Computed values

When PdC8O2N2H10I2 (P-1) is calculated with r²SCAN+rVV10, the hole effective mass along a direction 8° from [01−1] is 1.5 m_0, the hole effective mass along a direction 13° from [011] is 2.4 m_0 and the mh at 4° to the (100) plane normal is 22 m_0.
When SrIn2As2 (R-3m) (temperature: 300) is calculated with r2SCAN, the 4-phonon to total scattering rate ratio for heat-carrying modes (phonon BTE, r2SCAN, 300 K) is 6.8 % and the phonon MFP at 50% of cumulative κL at 300 K from the Boltzmann transport equation with r2SCAN is 35.5 nm.
We ran r²SCAN+rVV10 on the 121Sb Mössbauer parameters of SbNS2F6 (C2/m, monoclinic) and found that its Sb IS vs. InSb is 9.91 mm/s, its Sb quadrupole interaction eQV_zz is 0.45 mm/s, its principal component of the electric field gradient at the antimony site is -1.03 ×10²¹ V/m² and its EFG asymmetry (Sb) is 0.53.
We ran r2SCAN on Ti6AuAs2 (P-62m) and found that its calculated energy gap is 0.0 eV.
When a neutral Co vacancy defect (Vac_Co) in rutile-type CoF2 (in the cobalt-rich limit) is calculated with r²SCAN+U, the variation of the total magnetic moment is 1 Bohr magnetons.
We ran r²SCAN+rVV10 on BaSr2CdBr8 (P2/m, monoclinic) and found that its nearest-neighbour Cd–Br distance is 2.78 Å, its nearest-neighbour Sr–Br distance is 3.04 Å and its nearest-neighbour Ba–Br distance is 3.16 Å.
We ran r2SCAN on the (20-1) surface of Gd2CoGe2 (C2/m) (ending in Gd over GdGe) and found that its mean of the two principal surface stresses (tension positive) is 1.0 N/m.
When C13H18N2O5 (P-1, triclinic) is calculated with r²SCAN+rVV10, the nearest-neighbour H–N distance is 1.01 Å, the nearest-neighbour H–O distance is 1.02 Å, the nearest-neighbour C–H distance is 1.08 Å, the nearest-neighbour C–O distance is 1.22 Å, the nearest-neighbour C–N distance is 1.33 Å and the shortest C–C distance is 1.39 Å.
When Ba2Pt2Ge (C2/c, monoclinic) is calculated with r2SCAN, the average QTAIM atomic volume of Ba is 26.0 Å3, the average QTAIM atomic volume of Pt is 26.7 Å3 and the average QTAIM atomic volume of Ge is 23.3 Å3.
When F replacing Cl (F_Cl) in Hg2P3Cl (C2/c, monoclinic) is calculated with r²SCAN with HSE06 band edges, the (2−/0) thermodynamic transition level above the valence band edge is 1.73 eV and the (2−/0) thermodynamic transition level below the conduction band edge is 0.01 eV.
We ran r2SCAN on TiNb4Sn (Cmmm, orthorhombic) and found that its (ρλ)_max (worst transport axis) is 21.9 ×10⁻¹⁶ Ω m².
We ran r2SCAN on Pd7In (I4/mmm, tetragonal) and found that its stiffness matrix element C11 is 193 GPa, its stiffness matrix element C12 is 168 GPa, its stiffness matrix element C13 is 158 GPa, its stiffness matrix element C33 is 200 GPa, its stiffness matrix element C44 is 74.0 GPa and its stiffness matrix element C66 is 76.2 GPa.
We ran r2SCAN on Ag2HfSn (P4/mmm, tetragonal) and found that its real permittivity ε′ at 633 nm is 7.3 and its imaginary part of the relative permittivity at 633 nm is 16.
We ran r2SCAN on Nb2PtSn (P4/mmm, tetragonal) and found that its mean Bader charge on niobium atoms is 0.79 e, its mean Bader charge on platinum atoms is -1.57 e and its mean Bader charge on tin atoms is -0.01 e.
We ran r²SCAN+rVV10 on Ag3SiSe4 (I-42m, tetragonal) and found that its R(450 nm) is 23 %, its R(550 nm) is 16 %, its R(633 nm) is 12 % and its R(650 nm) is 11 %.
When pyrochlore-type La2Zr2O7 is calculated with SCAN, the elastic constant C33 is 283 GPa, the elastic constant C44 is 90.9 GPa and the elastic constant C66 is 90.9 GPa.
We ran r²SCAN+rVV10 on SrMg2Sb2 (10-12) (P-3m1, trigonal) (terminated by half a plane of Sr over Mg, from the bulk band edges) and found that its surface ionisation energy is 3.6 eV.
We ran r²SCAN+rVV10 on a SiO2(100) (I-42d)/Sr2Nb2O7(010) (Cmc21) stack and found that its shortest interfacial contact distance is 1.68 Å.
When Sc6CoSe2 (P-62m) is calculated with r2SCAN, the bulk elastic modulus is 78 GPa.
We ran r2SCAN on YMn6Ge6 (Immm, orthorhombic) and found that its volume per atom is 15 Å3/atom.
We ran r²SCAN+rVV10 on K2NiF4-type Rb2CdCl4 and found that its shear modulus of elasticity is 9.4 GPa, its Young's modulus E is 25.2 GPa, its Poisson's ratio is 0.33, its crystal density is 3.28 g/cm³, its inverse volume compressibility is 25.1 GPa and its universal anisotropy index (5G_V/GR + KV/KR − 6) is 1.7.
We ran r2SCAN on La2Co2Cu (Immm) and found that its E_form is 0.0 eV/atom.
We ran r2SCAN on La3RhIrPtSn3 (P-6) and found that its shear modulus of elasticity is 44.9 GPa, its Young's modulus E is 118 GPa, its Poisson's ratio is 0.31, its crystal density is 9.98 g/cm³, its inverse volume compressibility is 104 GPa and its universal anisotropy index (5G_V/GR + KV/KR − 6) is 0.07.
We ran DD-RSH-CAM on a vanadium vacancy defect (Va_V) in CaBi6V4O20 (P-1, triclinic) (2i site at (0.06, 0.27, 0.76)) and found that its (2−/−) thermodynamic transition level above the valence band edge is 2.49 eV, its (2−/−) thermodynamic transition level below the conduction band edge is 2.47 eV, its (5−/2−) thermodynamic transition level above the valence band edge is 2.58 eV and its (5−/2−) thermodynamic transition level below the conduction band edge is 2.37 eV.
When K3Ag3CdBr8 (R-3m) is calculated with r²SCAN+rVV10, the average QTAIM atomic volume of K is 21.3 Å3, the average QTAIM atomic volume of Ag is 20.6 Å3, the average QTAIM atomic volume of Cd is 17.4 Å3 and the average QTAIM atomic volume of Br is 36.4 Å3.
When EuPO4 (P21/c) is calculated with r2SCAN, the hole effective mass along the b axis is 3.6 m_0, the mh at 10° to the (100) plane normal is 6.8 m_0 and the hole band mass in a direction inclined at 10° to [001] is 18 m_0.
We ran r²SCAN+U on CaCu3(P2O7)2 (P21/c, monoclinic) and found that its ΔE_hull is 27 meV per atom and its crystal density is 3.90 g/cm³.
When SrCrO4 (P21/c, monoclinic) is calculated with r2SCAN (remark: without LO-TO splitting), the maximum zone-center phonon frequency (no LO-TO splitting) is 973 cm^-1. Experiment gives it a highest zone-centre phonon of 970 cm⁻¹ (single crystal, Raman spectroscopy).
We ran PBE0 on Al on Ge's site next to N on O's site in alpha-quartz GeO2 (P3121) and found that its pair binding energy (Al_Ge× + N_O• ⇌ (Al_Ge-N_O)•, energy cost of separating the pair) is 1.98 eV, its pair binding energy (Al_Ge× + N_O× ⇌ (Al_Ge-N_O)×, energy cost of separating the pair) is 1.17 eV, its pair binding energy (Al_Ge′ + N_O× ⇌ (Al_Ge-N_O)′, energy cost of separating the pair) is -0.34 eV and its pair binding energy (Al_Ge′ + N_O′ ⇌ (Al_Ge-N_O)′′, energy cost of separating the pair) is -1.23 eV.
When Rb2NaAuH6 (I4/mmm) is calculated with r2SCAN, the G_VRH is 10.11 GPa, the VRH Young's modulus is 24.52 GPa, the elastic constant C11 is 31.35 GPa, the elastic constant C12 is 11.89 GPa and the elastic constant C13 is 6.59 GPa.
When CuGeF6 (P-1, triclinic) (at 300 kelvin) is calculated with r2SCAN, the κ_lat (a axis) is 5.4 W/(m K), the phonon thermal conductivity along b is 4.0 W/(m K) and the κL,c is 6.7 W/(m K).
We ran r²SCAN+U+rVV10 on C2H14CuF8N2O4V2 (P-1) and found that its magnetic moment per atom is 0.0 μB per atom.